Formula  Space group  Case  lab value  Method  Result
Y$_3$RuGa$_3$Ge$_2$  P-62m  -  -  DFT-PBEsol  incompressibility 96 GPa
B1 potassium iodide  -  -  electronic permittivity 2.62  BLYP  ε$_∞$ 2.68
MnCrAsO$_6$  P4$_2$nm  absolute temperature 300 K  -  r2SCAN+U  κ$_L$ along a in a single 100 nm grain 19 W/(m·K); intragrain lattice thermal conductivity along b for a grain size of 100 nm 19 W/(m·K); phonon thermal conductivity in the c direction inside one 100 nm grain 22 W/(m·K)
C$_{11}$H$_{11}$BrS$_3$Si  P-1  -  -  r2SCAN+rVV10  conduction-band effective mass 0.98 m₀
Sr2IrO3  Immm  -  -  DFT-r2SCAN  plasma energy ħω_p 3.36 eV; Fermi velocity v$_F$ (rms) 5.17 ×10⁵ m/s; resistivity–mean free path product (ρλ) 22.8 ×10⁻¹⁶ Ω m²; ω$_p$,min 0.12 eV; max. plasma freq. 5.77 eV; product of bulk resistivity and mean free path (ρ$_{0λ}$) along the optimal axis 7.72 ×10⁻¹⁶ Ω m²
Ba$_6$ZnRu$_2$O$_{12}$  C2/m  absolute temperature 300 K  -  DFT-r2SCAN  frequency ω at which the normalized cumulative κ$_L$ of 100 nm grains reaches 50% 57 cm^-1; frequency ω at which the normalized cumulative κ$_L$ of 100 nm grains reaches 90% 213 cm^-1
Pr$_2$AuP$_3$  Pnma  -  -  DFT-r2SCAN  Pr 5d contribution to N(E$_F$) in states per eV per Pr atom 0.090; Au 5d contribution to N(E$_F$) in states per eV per Au atom 0.042; P 3p contribution to N(E$_F$) in states per eV per P atom 0.094
MgPt4AgSb  P4/mmm  -  -  DFT (LDA)  heat of formation -0.40 eV per atom
tetragonal perovskite potassium metaniobate  -  +2% (110) biaxial strain  -  DFT-r2SCAN  strain energy per atom 7.017 meV per atom; mean in-plane stress σ$_∥$ (positive = tensile) 4.463 GPa
Mg$_2$RhPd  P4/mmm  -  -  DFT-r2SCAN  C$_{11}$ 179 GPa; C$_{12}$ 84.7 GPa; C$_{13}$ 85.2 GPa; C$_{33}$ 179 GPa; C$_{44}$ 69.9 GPa; C$_{66}$ 71.7 GPa
Ba$_3$SeS$_2$  C2/c  -  -  r2SCAN+rVV10  K/μ 1.74; compressional wave velocity 4.15 km s⁻¹; transverse elastic wave velocity v$_t$ 2.37 km s⁻¹; average elastic wave velocity v$_m$ 2.63 km s⁻¹; characteristic Debye temperature Θ 242 K; κ$_{ph}$,min 0.47 W/(m·K)
AgIr(SO4)2  C2/m  -  -  DFT-r2SCAN  average Bader volume per Ag atom 19.5 Å3; average Bader volume per Ir atom 13.3 Å3; average Bader volume per S atom 3.7 Å3; average Bader volume per O atom 13.6 Å3
La$_5$GeSe$_4$  I4/m  -  -  r2SCAN+rVV10  mean atomic volume 28.7 Å³ per atom
skutterudite Co$_2$Sn$_3$Se$_3$  -  -  -  DFT-r2SCAN  modulus of rigidity 61.4 GPa; tensile modulus 150 GPa; ν 0.22; mass density 7.11 g/cm3; hydrostatic bulk modulus 90.6 GPa; universal anisotropy factor A$_U$ 0.19
Hf$_6$FeSn$_2$  P-62m  -  -  DFT-PBEsol  heat of formation -0.39 eV per atom
Zr3Se  Pnma  -  -  DFT-r2SCAN  Re(ε) at 633 nm 3.2; dielectric loss factor ε″ at 633 nm wavelength 25
GaN(110) [F-43m] with a Cu(110) [Fm-3m] overlayer  -  -  -  r2SCAN+rVV10  shortest nearest-neighbor distance across the interface 1.96 Å; interface dipole Δ -0.310 eV
RbBaSb  P6$_3$/mmc  -  -  DFT-PBEsol  incompressibility 22 GPa
Ba$_6$Ni$_{25}$S$_{27}$  Pm-3m  -  -  DFT-r2SCAN  Re(ε) at 633 nm 0.42; dielectric loss factor ε″ at 633 nm wavelength 8.9
SrZn$_2$Ti$_2$O$_7$  Imm2  -  -  DFT-HSE06  ε$_∞$ 4.14; index of refraction 2.04; birefringence magnitude 0.162; R (below E$_g$) 0.116; clamped-ion polarisability 17.8 Å³ per formula unit
MnCo  Pmma  at 2 GPa  -  PET-OMAD-S (machine-learned potential)  lowest optical phonon frequency at Γ (imaginary shown as negative) 168.1 cm^-1
Ba7GeN6  Pbcn  -  -  DFT-r2SCAN  average Bader volume per Ba atom 26.2 Å3; average Bader volume per Ge atom 10.1 Å3; average Bader volume per N atom 19.1 Å3
Ba$_3$PdO$_4$  R-3c  -  -  DFT-r2SCAN  D(E) averaged from about 0.4 eV below to about 0.4 eV above E$_F$ 0.688 states/eV per atom
ordered Sr$_{0.5}$Ca$_{0.5}$O  P4/mmm  -  -  PBEsol, with the gap widened to HSE06's  electronic part of the relative permittivity after widening the bandgap to that of HSE06 3.4; static dielectric constant with the band gap corrected to the HSE06 value 37.5